{"formula": "Ni2TiSn", "sg": "Cmcm, No. 63", "experimental value": "Ni2TiSn (Fm-3m): formation enthalpy = -187 kJ/mol (298 K, direct reaction calorimetry); Ni2TiSn (AlCu2Mn type, Fm-3m): density = 8.35 g/cm³ (powder, X-ray density); Ni2TiSn (Heusler, Fm-3m): Sommerfeld coefficient = 6.88 mJ/(mol K²)", "xc": "DFT-r2SCAN", "E_hull [meV atom⁻¹]": 114, "atomization energy per atom [eV/atom]": 4.68, "Fermi-level density of states [per eV per atom]": 0.52, "bare electronic specific heat coefficient γ [mJ/(mol K²)]": 4.92, "theoretical density [g cm⁻³]": 8.24, "energy of formation including the spin-orbit interaction [eV/atom]": -0.369}
{"formula": "MgRuAl11", "sg": "C2/m", "xc": "DFT-r2SCAN", "E_hull [meV atom⁻¹]": 80, "atomization energy per atom [eV/atom]": 3.76, "Fermi-level density of states [per eV per atom]": 0.42, "bare electronic specific heat coefficient γ [mJ/(mol K²)]": 12.7, "theoretical density [g cm⁻³]": 3.28}
{"formula": "Ca6Mg5Zn", "sg": "Cmmm", "xc": "DFT-r2SCAN", "E_hull [meV atom⁻¹]": 33, "atomization energy per atom [eV/atom]": 1.97, "Fermi-level density of states [per eV per atom]": 0.70, "bare electronic specific heat coefficient γ [mJ/(mol K²)]": 19.8, "theoretical density [g cm⁻³]": 1.96}
{"formula": "Na3Ag2IrO6", "sg": "C2/m", "xc": "DFT-r2SCAN", "E_hull [meV atom⁻¹]": 56, "atomization energy per atom [eV/atom]": 3.74, "Fermi-level density of states [per eV per atom]": 0.27, "bare electronic specific heat coefficient γ [mJ/(mol K²)]": 7.7, "theoretical density [g cm⁻³]": 6.36, "energy of formation including the spin-orbit interaction [eV/atom]": -0.988}
{"formula": "Ni2RuRh5", "sg": "I4/mmm, No. 139", "xc": "DFT-r2SCAN", "E_hull [meV atom⁻¹]": 60, "atomization energy per atom [eV/atom]": 5.29, "Fermi-level density of states [per eV per atom]": 0.86, "bare electronic specific heat coefficient γ [mJ/(mol K²)]": 16.24, "theoretical density [g cm⁻³]": 11.56}
{"formula": "LaNiZn2", "sg": "R3m, No. 160", "xc": "DFT-r2SCAN", "E_hull [meV atom⁻¹]": 72, "atomization energy per atom [eV/atom]": 3.22, "Fermi-level density of states [per eV per atom]": 0.73, "bare electronic specific heat coefficient γ [mJ/(mol K²)]": 6.88, "theoretical density [g cm⁻³]": 6.96}
{"formula": "ordered Mg0.5Zn2.5Pd2", "sg": "P4/mmm, No. 123", "xc": "DFT-r2SCAN", "E_hull [meV atom⁻¹]": 55, "atomization energy per atom [eV/atom]": 3.03, "Fermi-level density of states [per eV per atom]": 0.30, "bare electronic specific heat coefficient γ [mJ/(mol K²)]": 3.55, "theoretical density [g cm⁻³]": 8.91}
{"formula": "zirconium(I) chloride (ZrCl)", "sg": "R-3m, No. 166", "xc": "r2SCAN+rVV10", "E_hull [meV atom⁻¹]": 0.0, "atomization energy per atom [eV/atom]": 5.23, "Fermi-level density of states [per eV per atom]": 0.23, "bare electronic specific heat coefficient γ [mJ/(mol K²)]": 1.08, "theoretical density [g cm⁻³]": 4.66}
{"formula": "Cs3Ce2ThTe6", "sg": "C2/m", "xc": "r2SCAN+rVV10", "E_hull [meV atom⁻¹]": 6, "atomization energy per atom [eV/atom]": 4.29, "Fermi-level density of states [per eV per atom]": 0.76, "bare electronic specific heat coefficient γ [mJ/(mol K²)]": 21.4, "theoretical density [g cm⁻³]": 5.58, "energy of formation including the spin-orbit interaction [eV/atom]": -1.580}
{"formula": "Ra2N2I", "sg": "C2/c, No. 15", "xc": "r2SCAN+rVV10", "E_hull [meV atom⁻¹]": 0.0, "atomization energy per atom [eV/atom]": 3.96, "Fermi-level density of states [per eV per atom]": 0.34, "bare electronic specific heat coefficient γ [mJ/(mol K²)]": 4.05, "theoretical density [g cm⁻³]": 6.98, "energy of formation including the spin-orbit interaction [eV/atom]": -1.078}
{"formula": "VRuRh4", "sg": "Cmmm, No. 65", "xc": "DFT-r2SCAN", "E_hull [meV atom⁻¹]": 46, "atomization energy per atom [eV/atom]": 5.70, "Fermi-level density of states [per eV per atom]": 0.88, "bare electronic specific heat coefficient γ [mJ/(mol K²)]": 12.42, "theoretical density [g cm⁻³]": 11.53}
{"formula": "Sc4SnC2Te", "sg": "P-6m2", "xc": "DFT-r2SCAN", "E_hull [meV atom⁻¹]": 35, "atomization energy per atom [eV/atom]": 5.49, "Fermi-level density of states [per eV per atom]": 0.42, "bare electronic specific heat coefficient γ [mJ/(mol K²)]": 8.00, "theoretical density [g cm⁻³]": 5.12, "energy of formation including the spin-orbit interaction [eV/atom]": -0.883}
{"formula": "Zr2NiP", "sg": "Amm2, No. 38", "xc": "DFT-r2SCAN", "E_hull [meV atom⁻¹]": 17, "atomization energy per atom [eV/atom]": 5.92, "Fermi-level density of states [per eV per atom]": 0.68, "bare electronic specific heat coefficient γ [mJ/(mol K²)]": 6.44, "theoretical density [g cm⁻³]": 6.77}
{"formula": "La2Fe17C2", "sg": "C2/m", "xc": "DFT-r2SCAN", "E_hull [meV atom⁻¹]": 97, "atomization energy per atom [eV/atom]": 4.83, "Fermi-level density of states [per eV per atom]": 0.53, "bare electronic specific heat coefficient γ [mJ/(mol K²)]": 26.2, "theoretical density [g cm⁻³]": 7.37}
{"formula": "Rb3Pu3SbSe8", "sg": "R-3m", "xc": "r2SCAN+rVV10", "E_hull [meV atom⁻¹]": 15, "atomization energy per atom [eV/atom]": 4.04, "Fermi-level density of states [per eV per atom]": 0.66, "bare electronic specific heat coefficient γ [mJ/(mol K²)]": 23.6, "theoretical density [g cm⁻³]": 5.87, "energy of formation including the spin-orbit interaction [eV/atom]": -1.498}
{"formula": "Ag2CrCl6", "sg": "P-1", "xc": "r2SCAN+U+rVV10", "E_hull [meV atom⁻¹]": 34, "Fermi-level density of states [per eV per atom]": 0.28, "bare electronic specific heat coefficient γ [mJ/(mol K²)]": 5.94, "theoretical density [g cm⁻³]": 3.89}
{"formula": "Mg3In4", "sg": "Cmmm, No. 65", "xc": "DFT-r2SCAN", "E_hull [meV atom⁻¹]": 0.0, "atomization energy per atom [eV/atom]": 2.23, "Fermi-level density of states [per eV per atom]": 0.36, "bare electronic specific heat coefficient γ [mJ/(mol K²)]": 5.88, "theoretical density [g cm⁻³]": 5.43}
{"formula": "LaPd4Ga6", "sg": "P-6m2", "xc": "DFT-r2SCAN", "E_hull [meV atom⁻¹]": 55, "atomization energy per atom [eV/atom]": 4.07, "Fermi-level density of states [per eV per atom]": 0.34, "bare electronic specific heat coefficient γ [mJ/(mol K²)]": 8.9, "theoretical density [g cm⁻³]": 8.60}
{"formula": "La5SbTe5", "sg": "C2/m, No. 12", "xc": "r2SCAN+rVV10", "E_hull [meV atom⁻¹]": 29, "atomization energy per atom [eV/atom]": 5.11, "Fermi-level density of states [per eV per atom]": 0.37, "bare electronic specific heat coefficient γ [mJ/(mol K²)]": 9.7, "theoretical density [g cm⁻³]": 5.98, "energy of formation including the spin-orbit interaction [eV/atom]": -1.788}
{"formula": "TiMnCo2Rh2Al2", "sg": "P-4m2, No. 115", "xc": "DFT-r2SCAN", "E_hull [meV atom⁻¹]": 33, "atomization energy per atom [eV/atom]": 5.17, "Fermi-level density of states [per eV per atom]": 0.18, "bare electronic specific heat coefficient γ [mJ/(mol K²)]": 3.36, "theoretical density [g cm⁻³]": 7.70}
{"formula": "Co3Ni2", "sg": "P4/mmm, No. 123", "xc": "DFT-r2SCAN", "E_hull [meV atom⁻¹]": 20, "atomization energy per atom [eV/atom]": 4.70, "Fermi-level density of states [per eV per atom]": 0.68, "bare electronic specific heat coefficient γ [mJ/(mol K²)]": 7.95, "theoretical density [g cm⁻³]": 9.16}
{"formula": "ScAl2Si2", "sg": "P-3m1, No. 164", "xc": "DFT-r2SCAN", "E_hull [meV atom⁻¹]": 60, "atomization energy per atom [eV/atom]": 4.43, "Fermi-level density of states [per eV per atom]": 0.34, "bare electronic specific heat coefficient γ [mJ/(mol K²)]": 4.00, "theoretical density [g cm⁻³]": 2.79}
{"formula": "CrCo2InC", "sg": "P4/mmm, No. 123", "xc": "DFT-r2SCAN", "E_hull [meV atom⁻¹]": 102, "atomization energy per atom [eV/atom]": 4.49, "Fermi-level density of states [per eV per atom]": 0.59, "bare electronic specific heat coefficient γ [mJ/(mol K²)]": 7.00, "theoretical density [g cm⁻³]": 8.35}
{"formula": "Cs3KCd2F9", "sg": "P-3m1", "xc": "DFT-r2SCAN", "E_hull [meV atom⁻¹]": 2, "atomization energy per atom [eV/atom]": 3.48, "Fermi-level density of states [per eV per atom]": 0.27, "bare electronic specific heat coefficient γ [mJ/(mol K²)]": 9.6, "theoretical density [g cm⁻³]": 4.81}
{"formula": "Au8GeSb2", "sg": "C2/m, No. 12", "xc": "DFT-r2SCAN", "E_hull [meV atom⁻¹]": 91, "atomization energy per atom [eV/atom]": 3.23, "Fermi-level density of states [per eV per atom]": 0.30, "bare electronic specific heat coefficient γ [mJ/(mol K²)]": 7.7, "theoretical density [g cm⁻³]": 14.21, "energy of formation including the spin-orbit interaction [eV/atom]": 0.074}
{"formula": "Ta6RuRh5", "sg": "Immm", "xc": "DFT-r2SCAN", "E_hull [meV atom⁻¹]": 46, "atomization energy per atom [eV/atom]": 7.23, "Fermi-level density of states [per eV per atom]": 0.76, "bare electronic specific heat coefficient γ [mJ/(mol K²)]": 21.5, "theoretical density [g cm⁻³]": 15.05, "energy of formation including the spin-orbit interaction [eV/atom]": -0.468}
{"formula": "MnCu6Zn", "sg": "P-6m2, No. 187", "xc": "DFT-r2SCAN", "E_hull [meV atom⁻¹]": 30, "atomization energy per atom [eV/atom]": 3.54, "Fermi-level density of states [per eV per atom]": 0.29, "bare electronic specific heat coefficient γ [mJ/(mol K²)]": 5.44, "theoretical density [g cm⁻³]": 8.58}
{"formula": "Sr2Rh3Zn", "sg": "R-3m", "xc": "DFT-r2SCAN", "E_hull [meV atom⁻¹]": 0.0, "atomization energy per atom [eV/atom]": 3.92, "Fermi-level density of states [per eV per atom]": 0.53, "bare electronic specific heat coefficient γ [mJ/(mol K²)]": 7.50, "theoretical density [g cm⁻³]": 7.97}
{"formula": "LaAg4Zn2", "sg": "I4/mmm, No. 139", "xc": "DFT-r2SCAN", "E_hull [meV atom⁻¹]": 27, "atomization energy per atom [eV/atom]": 2.82, "Fermi-level density of states [per eV per atom]": 0.47, "bare electronic specific heat coefficient γ [mJ/(mol K²)]": 7.77, "theoretical density [g cm⁻³]": 8.73}
{"formula": "ScHfCoCu", "sg": "F-43m, No. 216", "xc": "DFT-r2SCAN", "E_hull [meV atom⁻¹]": 90, "atomization energy per atom [eV/atom]": 5.00, "Fermi-level density of states [per eV per atom]": 0.52, "bare electronic specific heat coefficient γ [mJ/(mol K²)]": 4.92, "theoretical density [g cm⁻³]": 8.86, "energy of formation including the spin-orbit interaction [eV/atom]": -0.255}
{"formula": "Ca8NiIn2", "sg": "C2/m, No. 12", "xc": "DFT-r2SCAN", "E_hull [meV atom⁻¹]": 61, "atomization energy per atom [eV/atom]": 2.62, "Fermi-level density of states [per eV per atom]": 0.65, "bare electronic specific heat coefficient γ [mJ/(mol K²)]": 16.7, "theoretical density [g cm⁻³]": 2.92}
{"formula": "IrSb", "sg": "P63/mmc", "xc": "DFT-r2SCAN", "E_hull [meV atom⁻¹]": 95, "atomization energy per atom [eV/atom]": 5.07, "Fermi-level density of states [per eV per atom]": 0.45, "bare electronic specific heat coefficient γ [mJ/(mol K²)]": 2.12, "theoretical density [g cm⁻³]": 13.34, "energy of formation including the spin-orbit interaction [eV/atom]": -0.200}